Task: estimate the r²SCAN result for Ba2Ca6Ir (Fm-3m, #225).
Answer: Ba 5d partial density of states at the Fermi level per eV per Ba atom 1.02, Ca 3d partial density of states at the Fermi level per eV per Ca atom 0.43 and Ir 5d partial density of states at the Fermi level per eV per Ir atom 0.083

Q: What does r2SCAN with HSE06 band edges give for Al on Hf's site in HfOS (P213) (in the growth that favours it most) (remark: further charges may be stable)?
A: The defect formation energy at mid-gap is 1.80 eV.

Q: What does r²SCAN give for Pa2GeS (P4/mmm, #123)?
A: The total magnetic moment per atom is 0.00 μ_B/atom.

Task: estimate the r2SCAN+rVV10 result for K2SnCl4 (Cmmm).
Answer: CBM effective mass 0.96 m_0

Q: What does r2SCAN+rVV10 give for Ta3Te5 (P2_1/m, #11) (spin-unpolarized)?
A: The formation enthalpy is -0.39 eV/atom.

Task: estimate the r²SCAN result for AlB2-type MnB2 (P6/mmm).
Answer: highest magnetic moment on any atom 2.90 Bohr magnetons, saturation magnetisation μ_0M_s 0.00 T, magnitude of the spin polarisation P at the Fermi energy 0.00 % and energy advantage of parallel spin alignment over the best alternative arrangement -212 meV per magnetic atom
Experimentally, it has an ordered moment of 2.6 μB (for Mn, 77 K) and a saturation moment per atom of 0.0833 μB (AlB2 type, bulk magnetic measurements).

Q: What does r2SCAN+rVV10 give for Ia-3 Gd2O3(110) on F-43m SiGe(110)?
A: The work of separation (WoS) is 2.01 J/m^2, the minimum distance across the interface d_min is 1.70 Å and the potential step due to the interface dipole is -3.27 eV.

Q: What does HSE06 give for WMoSeS3 (P-6m2, #187)?
A: The high-frequency dielectric constant is 11.1, the refractive index is 3.34, the birefringence is 1.384, the reflectance R (hν < Eg) is 0.290 and the electronic polarizability αe is 20.7 Å³ per formula unit.

Task: estimate the r2SCAN+rVV10 result for CuTiTeO5 (P2_12_12_1, #19).
Answer: formation enthalpy -1.87 eV/atom

Task: estimate the r²SCAN result for NbO2 (P-1, #2) (T = 300 K).
Answer: frequency at 50% cumulative lattice thermal conductivity for 100 nm grains 90 cm⁻¹ and frequency at 90% cumulative lattice thermal conductivity for 100 nm grains 232 cm⁻¹

Q: What does r²SCAN give for HfTiMnRu (F-43m, #216)?
A: The formation enthalpy is -0.39 eV/atom.

Q: What does r²SCAN give for LaScIrO6 (P-31c, #163)?
A: The elastic stiffness C11 is 229 GPa, the elastic stiffness C12 is 121 GPa, the elastic stiffness C13 is 102 GPa, the elastic stiffness C33 is 156 GPa, the elastic stiffness C44 is 54.7 GPa and the elastic stiffness C15 is 18.1 GPa.

Task: estimate the r²SCAN result for CaFeCuAs2 (P3m1, #156).
Answer: magnetisation with non-collinear order allowed 0.00 T and energy of the FM state above the lowest magnetic order (collinear or noncollinear) 307 meV per magnetic atom

Task: estimate the HSE06 result for AgIn5S8 (P-42m).
Answer: calculated lowest direct bandgap 1.83 eV and calculated Eg (with SOC) 1.68 eV
When AgIn5S8 (alloy, Fd-3m) is measured, the band gap is 1.79 eV (300 K, optical absorption edge).

Q: What does r²SCAN give for PtGe2 (Pnnm, #58) (T = 600 K) (remark: metallic, and in good metals electrons carry most of the heat; by r2SCAN, their part is 27 W/(m K) at 300 K; the lattice part leaves out scattering by electrons, so may be too high)?
A: The κ_lat is 3.3 W m-1 K-1, the isotopically pure κph is 3.3 W m-1 K-1, the κph with boundary scattering for 100 nm grains is 2.3 W m-1 K-1, the lattice thermal diffusivity is 1.4 mm²/s, the volumetric heat capacity at constant volume is 2.31 MJ/(m³ K) and the heat-capacity-weighted anharmonic phonon linewidth as a percentage of frequency is 4.3.

Task: estimate the PBEsol result for CuAgCdGeSe2Te2 (P1, #1) (uniaxial strain ∥ [010]: +2%).
Answer: atomic volume 26.8 A^3/atom

Task: estimate the r2SCAN+U result for FePO4 (P-1, #2).
Answer: mh* (11° from c*) 3.1 m_0, hole effective mass along a direction 17° from [1−10] 8.7 m_0 and hole effective mass along a direction 13° from [110] 17 m_0

Q: What does r²SCAN give for a (001)-oriented surface of Bi2P4O13 (C2/c, #15) (terminated by BiO over 2 O, from the bulk band edges)?
A: The surface EA is 1.62 eV.

Q: What does r²SCAN give for CaK2I4 (C2/m, #12) (in the unit cell of CaTl2I4)?
A: The bulk modulus B is 12 GPa.

Task: estimate the r²SCAN result for Ni4Pt (Imma, #74).
Answer: N(EF) including spin-orbit coupling 1.14 per eV per atom and cohesive energy with SOC 4.68 eV/atom

Q: What does PBEsol give for Na3AuO (Pm-3m, #221) (remark: doubtful)?
A: The average electronic part of the relative permittivity is 6.458 and the directionally averaged long-wavelength refractive index is 2.541.

Q: What does r2SCAN and r2SCAN+rVV10 give for CdZn4Te5 (P3m1)?
A: The refractive index for light polarized perpendicular to the c axis is 2.745 and the refractive index for polarisation parallel to the c-axis is 2.788.

Q: What does G0W0 from r2SCAN give for BaGa2Al2 (I4/mmm, #139)?
A: The G0W0 quasiparticle lifetime of electrons 2 eV above the Fermi level is 12.5 fs, the G0W0 electron inelastic mean free path at 2 eV is 9.6 nm, the G0W0 electron inelastic mean free path at 5 eV is 1.9 nm, the G0W0 hole lifetime at 2 eV is 10.2 fs and the G0W0 hole inelastic mean free path at 2 eV is 5.1 nm.

Task: estimate the r2SCAN+rVV10 result for CdBiAs (C2/m).
Answer: calculated energy gap 0.00 eV

Q: What does r²SCAN give for L12 ScPt3 (Pm-3m)?
A: The critical temperature Tc (Coulomb pseudopotential μ* = 0.10) is 0.16 K and the critical temperature Tc (Coulomb pseudopotential μ* = 0.16) is 0.00 K.

Q: What does r2SCAN+rVV10 give for F-43m GaAs(110) on Pmc21 ScAlN2(110) [wurtzite (10-10)]?
A: The work of separation (WoS) is 1.06 J/m^2, the minimum distance across the interface d_min is 1.92 Å and the potential step due to the interface dipole is 1.80 eV.

Task: estimate the r²SCAN result for Ag2Ga2Sn (P4/mbm, #127).
Answer: ε″ (interband, 3 eV) 7.0 and ε″ (interband, 5 eV) 2.7

Task: estimate the r2SCAN+rVV10 result for tetragonal SrMoO4(101) with a cubic Mo3Si(100) overlayer (remark: this method failed a lab check: work of separation).
Answer: work of separation (WoS) 1.07 J/m^2

Q: What does HSE06 give for CdGaSbTe (Pmn2_1, #31)?
A: The total magnetic moment per atom is 0.00 μ_B/atom.

Task: estimate the r²SCAN result for Nb3Se5 (P1, #1).
Answer: bulk modulus B 76 GPa

Task: estimate the r2SCAN+rVV10 result for Pr2OCl3 (C2/m).
Answer: BTE-calculated LTC along the a axis at room temperature using r2SCAN 2.36 W m-1 K-1, r2SCAN lattice thermal conductivity κL in the b direction at room temperature from the phonon Boltzmann equation 6.13 W m-1 K-1, lattice contribution to the c-axis thermal conductivity at room temperature from Boltzmann transport theory at the r2SCAN level 2.22 W m-1 K-1, Λ at κ_cum/κL = 0.5 (r2SCAN phonon BTE, 300 K) 35.4 nm, average LTC at room temperature excluding isotope scattering, from r2SCAN Boltzmann transport calculations 3.79 W m-1 K-1 and four-phonon scattering fraction for heat-carrying modes at room temperature from the Boltzmann transport equation with r2SCAN 5.0 %

Q: What does r²SCAN give for Cu3Au-type Pt3Cd?
A: The lightness in the CIE L*a*b* color space is 85, the colour parameter a* is -1, the CIELAB yellow-blue coordinate b* is 7 and the CIE 1976 a,b chroma is 7.